Calculated properties

With DFT-PBEsol, we obtain for Mn2Co3RuSn2 [Fmmm] a formation energy of 0.00 eV/atom. Calculations on HfRuB4 (hafnium ruthenium boride) [Cmmm, no. 65] with DFT-r2SCAN yield a formation energy of -0.61 eV/atom. With DFT-r2SCAN, we obtain for Y3MnAu5 intermetallic [R-3, no. 148] a formation energy of -0.82 eV/atom. With r2SCAN+rVV10, we obtain for BTe4Y5 [I4/m, no. 87] a formation energy of -1.38 eV/atom. Calculations on IrNiSi2 [Pmm2] with PET-OMat-S (machine-learned potential) yield a formation energy of -0.50 eV/atom. Calculations on Cl2S3Si2 [C2/m, no. 12] with optB86b-vdW yield a formation energy of -0.90 eV/atom. Calculations on FeCo7 intermetallic [Fm-3m, no. 225] with DFT-r2SCAN yield a formation energy of -0.01 eV/atom. With r2SCAN+rVV10, we obtain for BrI4K4Rb [I4/m, no. 87] a formation energy of -1.75 eV/atom. When F2Ni (P42/mnm) is measured, the formation enthalpy is -651.5 kJ/mol (298 K). With vdW-DF3-opt2, we obtain for rutile F2Ni a formation energy of -1.79 eV/atom. With r2SCAN+U+rVV10, we obtain for Cu2NiO6Te [Ibca, no. 73] a formation energy of -1.06 eV/atom. With DFT-PBEsol, we obtain for ZrCoGe (zirconium cobalt germanide) [P4/nmm, no. 129] a formation energy of -0.76 eV/atom. In the lab, HfN (Fm-3m) shows a formation enthalpy of -374 kJ/mol (298 K). With r2SCANh, we obtain for rock-salt HfN [Fm-3m] a formation energy of -1.88 eV/atom. With DFT-r2SCAN, we obtain for Sn3O4 [P42/mbc] a formation energy of -1.56 eV/atom. Calculations on Mg2Se2TeZn [I-4m2, no. 119] with DFT-HSE06 yield a formation energy of -1.07 eV/atom. Calculations on LaPdAu2 intermetallic [Cmcm, no. 63] with DFT-r2SCAN yield a formation energy of -0.81 eV/atom. With DFT-HSE06, we obtain for IrRe3 intermetallic [Pm-3m, no. 221] (remark: doubtful: it includes the strain energy of another functional's geometry) a formation energy of -0.12 eV/atom.